Computed values

Within r²SCAN+U, CuZnTiO4 in Imma is found to have a site magnetic moment (max.) of 0.70 μ_B, a net magnetization of 0.00 T and an energy gain of the FM state over the most stable alternative spin configuration of -1 meV per magnetic atom. Co₃Ga₄ in I4̄m2 was studied in DFT (r2SCAN), where its site magnetic moment (max.) equals 0.77 μ_B, its net magnetization equals 0.00 T and its magnitude of the spin polarization at the Fermi level equals 0.00 %. Rh₂CCl₂ in P3̄m1 was studied in DFT (r2SCAN) (remark: the magnetic order is undecided), where its site magnetic moment (max.) equals 0.39 μ_B, its net magnetization equals 0.15 T, its magnitude of the spin polarization at the Fermi level equals 38 % and its energy gain of the FM state over the most stable alternative spin configuration equals 0.0 meV per magnetic atom. Cu₃WO₅ in Cm was studied in r²SCAN+U (remark: the magnetic order is undecided), where its site magnetic moment (max.) equals 0.57 μ_B, its net magnetization equals 0.05 T, its magnitude of the spin polarization at the Fermi level equals 38 % and its energy gain of the FM state over the most stable alternative spin configuration equals -20 meV per magnetic atom. NiZrSe5 in I4/mmm was studied in r²SCAN+rVV10, where its site magnetic moment (max.) equals 0.86 μ_B, its net magnetization equals 0.00 T, its magnitude of the spin polarization at the Fermi level equals 0.00 % and its energy gain of the FM state over the most stable alternative spin configuration equals -79 meV per magnetic atom. Within DFT (r2SCAN), Fe₅CoGa₂ in Pn3̄m is found to have a site magnetic moment (max.) of 2.76 μ_B, a net magnetization of 1.73 T, a magnitude of the spin polarization at the Fermi level of 68 % and an energy gain of the FM state over the most stable alternative spin configuration of 78 meV per magnetic atom. Within DFT (PBEsol), L10 NiPd is found to have a site magnetic moment (max.) of 0.80 μ_B, a net magnetization of 0.50 T, a magnitude of the spin polarization at the Fermi level of 78 % and an energy gain of the FM state over the most stable alternative spin configuration of 59 meV per magnetic atom. zinc-blende manganese(II) selenide was studied in r²SCAN+rVV10, where its site magnetic moment (max.) equals 4.22 μ_B, its net magnetization equals 0.00 T and its energy gain of the FM state over the most stable alternative spin configuration equals -148.8 meV per magnetic atom. KGdCuO₃ in C2/m was studied in r²SCAN+U+rVV10, where its site magnetic moment (max.) equals 6.86 μ_B, its net magnetization equals 0.00 T and its energy gain of the FM state over the most stable alternative spin configuration equals -81 meV per magnetic atom. Ca5As3 in P63/mcm was studied in DFT (r2SCAN) (remark: the magnetic order is undecided), where its site magnetic moment (max.) equals 0.06 μ_B, its net magnetization equals 0.05 T and its magnitude of the spin polarization at the Fermi level equals 4 %. Within r²SCAN+rVV10, KU₂Se₆ in Pnma (remark: the magnetic order is undecided) is found to have a site magnetic moment (max.) of 1.96 μ_B, a net magnetization of 0.00 T and an energy gain of the FM state over the most stable alternative spin configuration of -1 meV per magnetic atom. HfCoSi in Pnma was studied in DFT (r2SCAN), where its site magnetic moment (max.) equals 0.81 μ_B, its net magnetization equals 0.22 T, its magnitude of the spin polarization at the Fermi level equals 16 % and its energy gain of the FM state over the most stable alternative spin configuration equals 17 meV per magnetic atom. Within DFT (r2SCAN), Mn₄Ni₅Cu₆Al in P4/mmm is found to have a site magnetic moment (max.) of 3.68 μ_B, a net magnetization of 0.00 T, a magnitude of the spin polarization at the Fermi level of 0.00 % and an energy gain of the FM state over the most stable alternative spin configuration of -13.4 meV per magnetic atom. Within DFT (r2SCAN), BaPd₂O₄ in I4₁/a is found to have a site magnetic moment (max.) of 0.44 μ_B, a net magnetization of 0.23 T, a magnitude of the spin polarization at the Fermi level of 91 % and an energy gain of the FM state over the most stable alternative spin configuration of 8 meV per magnetic atom. ZnMnGeO4 in Pnma was studied in r²SCAN+U+rVV10, where its site magnetic moment (max.) equals 4.22 μ_B, its net magnetization equals 0.00 T and its energy gain of the FM state over the most stable alternative spin configuration equals -16 meV per magnetic atom. In the lab, CrN (orthorhombic, Pnma) shows an ordered moment of 2.4 μB (for Cr). CrN in P63/mmc was studied in DFT (r2SCAN), where its site magnetic moment (max.) equals 2.19 μ_B, its net magnetization equals 0.00 T and its energy gain of the FM state over the most stable alternative spin configuration equals -422 meV per magnetic atom. Within r²SCAN+U, Cu₈Os₄Ta₃NbO₂₄ in R3̄ is found to have a site magnetic moment (max.) of 1.19 μ_B, a net magnetization of 0.00 T, a magnitude of the spin polarization at the Fermi level of 7 % and an energy gain of the FM state over the most stable alternative spin configuration of -106 meV per magnetic atom. Within DFT (r2SCAN), CoBe in Pm3̄m (remark: the magnetic order is undecided) is found to have a site magnetic moment (max.) of 0.51 μ_B, a net magnetization of 0.31 T, a magnitude of the spin polarization at the Fermi level of 64 % and an energy gain of the FM state over the most stable alternative spin configuration of 3.1 meV per magnetic atom. CdV₄O₁₀ in P1̄ was studied in r²SCAN+U (remark: the magnetic order is undecided), where its site magnetic moment (max.) equals 0.67 μ_B, its net magnetization equals 0.13 T and its energy gain of the FM state over the most stable alternative spin configuration equals 0.0 meV per magnetic atom. In experiments on Fe2GeO4 (Fd-3m), the ordered moment is 4.05 μB (for Fe, 1.8 K, neutron powder diffraction). Fe2GeO4 in Fd-3m was studied in hybrid DFT (HSE06), where its site magnetic moment (max.) equals 3.49 μ_B and its net magnetization equals 0.00 T. Ag₂CuF₆ in P2₁/c was studied in PBE0, where its site magnetic moment (max.) equals 0.80 μ_B, its net magnetization equals 0.00 T and its energy gain of the FM state over the most stable alternative spin configuration equals -41 meV per magnetic atom. As measured, MnPt (P4/mmm) has an ordered moment of 4.3 μB (for Mn, atomically ordered). platinum manganese in P4/mmm was studied in revTPSS, where its site magnetic moment (max.) equals 3.68 μ_B, its net magnetization equals 0.00 T, its magnitude of the spin polarization at the Fermi level equals 0.00 % and its energy gain of the FM state over the most stable alternative spin configuration equals -330 meV per magnetic atom. Within r²SCAN+U, Mo₃O₈ in P2₁ is found to have a site magnetic moment (max.) of 1.29 μ_B and a net magnetization of 0.00 T. La₈Sc₇MoO₂₄ in P1̄ was studied in hybrid DFT (HSE06), where its site magnetic moment (max.) equals 1.63 μ_B and its net magnetization equals 0.00 T.